Compound & Space group & System & lab value & Theory & Result \\
\hline
monoclinic CrCoLi4O6 & C2 & - & - & r²SCAN+U & spontaneous magnetization 0.36 T \\
monoclinic SnCdCu2TeSe3 & Cm & - & - & r²SCAN+rVV10 & average second-order on-site IFC of Cu atoms 62 N/m; average second-order on-site IFC of Cd atoms 83 N/m; average second-order on-site IFC of Sn atoms 165 N/m; average second-order on-site IFC of Te atoms 128 N/m; average second-order on-site IFC of Se atoms 123 N/m \\
tetragonal SnRh2Ca5 & I4/mcm & - & - & DFT-r2SCAN & bulk modulus 41 GPa \\
LaGaAl2 & Ama2 & - & - & DFT-r2SCAN & main component V_zz of the EFG tensor at La 1.21 ×10²¹ V/m²; quadrupole asymmetry parameter for lanthanum 1; absolute value of eQV_zz/h at the lanthanum nucleus 6.03 MHz; highest nuclear quadrupole resonance frequency of lanthanum 1.15 MHz; main component V_zz of the EFG tensor at Ga -1.79 ×10²¹ V/m²; quadrupole asymmetry parameter for gallium 0.64 \\
tetragonal CuLaOS & P4/nmm & vacant copper site, growth conditions giving the lowest defect formation energy & - & r²SCAN with HSE06 band edges & formation energy E_f of the defect with charge 0 for a Fermi level at the top of the valence band 0.65 eV; formation energy E_f of the defect with charge -1 for a Fermi level at the top of the valence band 0.69 eV \\
monoclinic Pb2Mg2RbCs3 & Pm & - & - & DFT-r2SCAN & hole effective mass at 10° from [10−1] 1.6 m₀; hole eff. mass (b direction) 2.9 m₀; hole effective mass at 12° from [101] 4.7 m₀ \\
hexagonal Rh & P6_3/mmc & - & Rh (Fm-3m): volume 13.75 Å³/atom (diffraction) & r²SCAN+SOC & cell volume per atom 13.7 Å3/atom \\
stannite-type ZnCu2GeS4(101) slab & - & half a layer of Zn termination above S & - & DFT-r2SCAN & E_surf 0.72 J/m2 \\